Simulation summary

Q: What does DFT (r2SCAN) give for cobalt triantimonide skutterudite?
A: The K/G is 1.40, the longitudinal elastic wave velocity (v_l) is 4.87 km s⁻¹, the sound velocity v_T (shear mode) is 2.95 km s⁻¹, the average sound velocity is 3.26 km s⁻¹, the θ_D is 340 K and the minimum lattice thermal conductivity is 0.74 W/m-K.
When it is measured, the longitudinal speed of sound is 4623 m/s (skutterudite, 298 K), the transverse speed of sound is 2788 m/s, or 2.788 km/s (skutterudite, 298 K), the mean speed of sound is 2.934 km/s and the Debye temperature is 307 K (skutterudite, 298 K, from elastic constants, 99.5% dense).

Q: What does DFT (r2SCAN) give for Zr4TcZn3 [Im-3m]?
A: The ρ_calc is 7.51 g/cm^3, the E_hull (compound itself excluded from the hull) is 43 meV/atom, the atomization energy per atom is 4.52 eV/atom and the total DOS at the Fermi energy is 0.65 per eV per atom.

Q: What does DFT (r2SCAN) give for Ba2Ca(BO3)2 [R-3m]?
A: The upper limit of the phonon spectrum is 1333 1/cm, the frequency of the highest longitudinal optical (LO) mode at the Γ point is 1333 1/cm, the average phonon frequency is 442 1/cm, the Θ_D from the first moment of the phonon DOS is 849 K, the width of the widest forbidden frequency range between phonon bands is 267 1/cm and the E_ZPE is 82.3 meV/atom.

Task: estimate the DFT (r2SCAN) result for CaMg2Al9 [R-3m].
Answer: shear modulus G 28.0 GPa, Young's modulus E 73.8 GPa, Poisson's ratio 0.32, ρ_calc 2.42 g/cm^3, hydrostatic bulk modulus 67.6 GPa and universal anisotropic index 0.15

Task: estimate the HSE06 + SOC result for AgAl3As2Te2 [P-4m2].
Answer: intrinsic S at 900 K -192 μV/K

Q: What does r²SCAN+rVV10 give for RbPb2YCl8 [P2/m]?
A: The energy above the hull (EAH) is 81 meV/atom, the atomization energy per atom is 3.79 eV/atom, the ρ_calc is 3.79 g/cm^3 and the formation energy per atom including spin-orbit coupling is -1.913 eV/atom.

Q: What does HSE06, without spin-orbit coupling give for KCuS [Cmcm] (light: 450, lifetime: 1, gap: HSE06, bands: semilocal)?
A: The calculated absorber band gap in the cell is 2.61 eV.

Q: What does r²SCAN+rVV10 give for Cs3Sm2TbS6 [C2/m] (remark: 4f levels left out)?
A: The energy above the hull (EAH) is 4 meV/atom and the ρ_calc is 4.92 g/cm^3.

Q: What does DFT (r2SCAN) give for C15b HfNi5?
A: The ħω_p (intraband, unscreened) is 2.87 eV, the lowest plasmon frequency is 9.68 eV, the plasmonic figure of merit −ε′/ε″ at 633 nm is 0.49, the α_s (opaque sample) is 35 %, the T_vis of a 10 nm film is 23 % and the absorptive part ε_2 of the interband dielectric function averaged from 800 to 2500 nm is 64.

Q: What does r²SCAN + SOC give for electron transport in CaSn4Te5 [I4/mmm] (remark: The undoped crystal's own electrons and holes change the coefficient by 10 μV/K or more up to 10¹⁹ per cm³ at 600 K and up to 10²⁰ at 900 K, and the second set's often at heavier doping and lower temperature too. Those values, of which some even have their sign reversed, hang on the gap, and on giving electrons and holes the same relaxation time. r2SCAN usually makes a gap too narrow. HSE06 gives these bands a gap of 0.32 eV)?
A: The Seebeck coefficient α for a doping density of 1e+18/cm³ at 900 K is 73 μV/K, the Seebeck coefficient α for a doping density of 1e+19/cm³ at 900 K is -36 μV/K, the Seebeck coefficient α for a doping density of 1e+20/cm³ at 900 K is -230 μV/K and the Seebeck coefficient α for a doping density of 1e+21/cm³ at 900 K is -141 μV/K.

Q: What does DFT (r2SCAN) give for Rh2CuZn6 [C2/m]?
A: The enthalpy of formation is -0.26 eV/atom.

Q: What does Boltzmann equation in the hybrid HSE06+D3 give for Pt2Te2Se [R-3m] (remark: without scattering by electrons; metallic, and in good metals electrons carry most of the heat; the lattice part leaves out scattering by electrons, so may be too high)?
A: The κ_L,max/κ_L,min at room temperature (HSE06, BTE) is 4.88, the lattice contribution to the thermal conductivity at room temperature, minimized over direction (Boltzmann equation, HSE06 hybrid functional) is 2.55 W/m-K and the directionally averaged HSE06 κ_L at room temperature is 9.2 W/m-K.

Q: What does r²SCAN+rVV10 give for CoAl2Se4 [R-3m]?
A: The K/G is 1.85, the longitudinal elastic wave velocity (v_l) is 3.85 km s⁻¹, the sound velocity v_T (shear mode) is 2.16 km s⁻¹, the average sound velocity is 2.40 km s⁻¹, the θ_D is 252 K and the minimum lattice thermal conductivity is 0.56 W/m-K.

Task: estimate the DFT (r2SCAN) result for Al5P4As [Imm2].
Answer: frequency of the lowest Γ-point optical mode (negative values denote imaginary frequencies) 96.33 1/cm, lattice thermal conductivity at room temperature, averaged over x, y and z 49.68 W/m-K and directionally averaged lattice thermal conductivity at room temperature without isotope scattering 49.68 W/m-K

Q: What does DFT (r2SCAN) give for the neutral C vacancy in Nb2CP [P63/mmc] (C-rich conditions)?
A: The defect formation energy without geometry optimisation is 1.42 eV and the ΔM_tot is 0.0 μ_B.

Task: estimate the DFT (r2SCAN) result for Ti4SnC2Te [P-6m2].
Answer: volume-normalised absorption cross-section of a small spherical particle in water over 400–700 nm 15 μm²/μm³ and volume-normalised absorption cross-section of a small spherical particle in water over 700–1350 nm 6.2 μm²/μm³

Q: What does r²SCAN with HSE06 band edges give for a film of ZrB2 on AlGaSb2(001) (remark: this method failed a lab check: a barrier's change between two contacts on one III–V crystal; this method failed a lab check: a barrier's change between two nitrides or other such compounds on Si or Ge)?
A: The electron Schottky barrier is 0.573 eV and the hole Schottky barrier is 0.275 eV.

Q: What does r²SCAN+rVV10 give for BaAc2MnS5 [I4/mcm]?
A: The average Bader charge of Ba is 1.54 e, the average Bader charge of Mn is 1.16 e, the average Bader charge of Ac is 2.04 e and the average Bader charge of S is -1.36 e.

Task: estimate the DFT (r2SCAN) result for AcBiV2O8 [I-4m2].
Answer: avg. Bader vol. (Bi) 17.2 Å^3, avg. Bader vol. (Ac) 20.4 Å^3, avg. Bader vol. (V) 7.6 Å^3 and avg. Bader vol. (O) 16.4 Å^3

Task: estimate the DFT (LDA) result for MgAg2SiSe4 [I-42m].
Answer: enthalpy of formation -0.46 eV/atom

Task: estimate the DFT (r2SCAN) result for MgGa2Se4 [P-42m] (remark: without LO-TO splitting).
Answer: highest phonon wavenumber at q = 0 (without LO–TO splitting) 298 1/cm

Task: estimate the r²SCAN with HSE06 band edges result for Co replacing Ca in SrCaNF [R3m].
Answer: number of unpaired electrons (q = +3) 2, number of unpaired electrons (q = +2) 3, number of unpaired electrons (q = +1) 4, number of unpaired electrons (q = 0) 3 and number of unpaired electrons (q = -1) 2

Task: estimate the DFT (r2SCAN) result for SrCuZn2F8 [Cmmm].
Answer: magnetic moment 0.08 μB per atom

Q: What does DFT (r2SCAN) give for SrSn(PO4)2 [C2/m]?
A: The C11 is 107 GPa, the C12 is 50.4 GPa, the C13 is 26.8 GPa, the C22 is 224 GPa, the C23 is 64.6 GPa and the C33 is 132 GPa.

Q: What does WC give for Ir2RhGa6 [P-3m1]?
A: The electronic density of states near the Fermi level (within about 0.4 eV) is 0.422 states/eV per atom.

Q: What does DFT (r2SCAN) give for BaCu2Zn3 [Cmcm]?
A: The avg. Bader vol. (Ba) is 26.5 Å^3, the avg. Bader vol. (Cu) is 16.0 Å^3 and the avg. Bader vol. (Zn) is 17.5 Å^3.

Task: estimate the DFT (r2SCAN) result for HfNbMnCo [F-43m].
Answer: imaginary part of the interband dielectric function at 0.5 eV 63, imaginary part of the interband dielectric function at 0.75 eV 17, imaginary part of the interband dielectric function at 1 eV 23, imaginary part of the interband dielectric function at 1.25 eV 32, imaginary part of the interband dielectric function at 1.5 eV 29 and imaginary part of the interband dielectric function at 2 eV 26

Task: estimate the r²SCAN+rVV10 result for C10H7BrN2O2 [P-1].
Answer: average Bader charge of C 0.30 e, average Bader charge of H 0.15 e, average Bader charge of O -1.18 e, average Bader charge of N -0.78 e and average Bader charge of Br -0.11 e

Task: estimate the DFT (r2SCAN) result for Ti4GeSi3 [P21/m].
Answer: α_a (300 K) 7.1 ppm/°C, α_b (300 K) 8.3 ppm/°C and linear thermal expansion coefficient along the c axis at room temperature 10.3 ppm/°C

Q: What does DFT (r2SCAN) give for BaTeO3 [Pnma]?
A: The m_h* along a is 1.1 m0, the hole mass parallel to the c-axis is 1.3 m0 and the b-axis hole mass m_h,b is 3.1 m0.

Q: What does DFT (PBEsol) give for Y2Pt4ZnPb3 [P-4m2]?
A: The electronic density of states near the Fermi level (within about 0.2 eV) is 0.500 states/eV per atom.

Task: estimate the r²SCAN with HSE06 band edges result for the H vacancy in K2LiAlH6 [R-3m] (site multiplicity 18, Wyckoff letter h, frac. coords 0.14 0.86 0.46).
Answer: zero-phonon line for hole capture in charge state 0 2.48 eV, reorganization energy for hole capture by the q = 0 defect 1.02 eV, average phonon energy ⟨ħω⟩ for hole trapping at a defect of charge 0 106 meV, lower limit of the Huang-Rhys parameter for hole capture at q = 0 9.6, classical barrier height E_b for nonradiative h⁺ capture at q = 0 0.52 eV and vertical emission energy for radiative hole capture by the 0 state 1.46 eV